First-principles data

When Sb2Se2Te (#166) (uniaxially strained by -2% along [11-20]) is calculated with HSE12s+SOC, the calculated lowest direct bandgap is 0.440 eV.
When MgHgZn2Te4 (#38) (-2% biaxial strain parallel to (010)) is calculated with MN12-SX, the calculated lowest direct bandgap is 1.378 eV.
When ScNbF8 (#38) is calculated with DFT-LDA, the calculated lowest direct bandgap is 4.356 eV.
We ran sX-LDA on the barium zinc oxysulfide(110) surface (#29) (10.2 Å thick layer) and found that its calculated lowest direct bandgap is 2.668 eV.
We ran DFT (PBEsol) on post-perovskite magnesium metagermanate (#63) (-0.5% biaxial strain parallel to (100)) and found that its calculated lowest direct bandgap is 2.850 eV. Experimentally, unstrained MgGeO3 (Pbca) has an optical gap of 5.68 eV (polycrystal, 295 K, diffuse reflectance).
When Al2TeO6 (P-31m) is calculated with PBEsol0, the calculated lowest direct bandgap is 4.472 eV.
We ran HSE06 hybrid DFT on GeBi2Te4 (#119) and found that its calculated lowest direct bandgap is 0.169 eV. When GeBi2Te4 (R-3m) is measured, the band gap is 0.23 eV.
When SrCO3 (R3m) is calculated with DFT-LDA, the calculated lowest direct bandgap is 4.634 eV.
We ran r2SCAN+D3(BJ) on Si3GeO8 (#47) and found that its calculated lowest direct bandgap is 5.053 eV.
When K2Mg2SbBi (#99) is calculated with RS-DDH, the calculated lowest direct bandgap is 1.438 eV.
When InAlSb2 (#115) (-1.6% biaxial strain parallel to (001)) is calculated with DFT-LDA, the calculated lowest direct bandgap is 0.379 eV.
We ran N12-SX on BaMgAsF (#129) (same cell size and shape as BaMgPF) and found that its calculated lowest direct bandgap is 1.988 eV.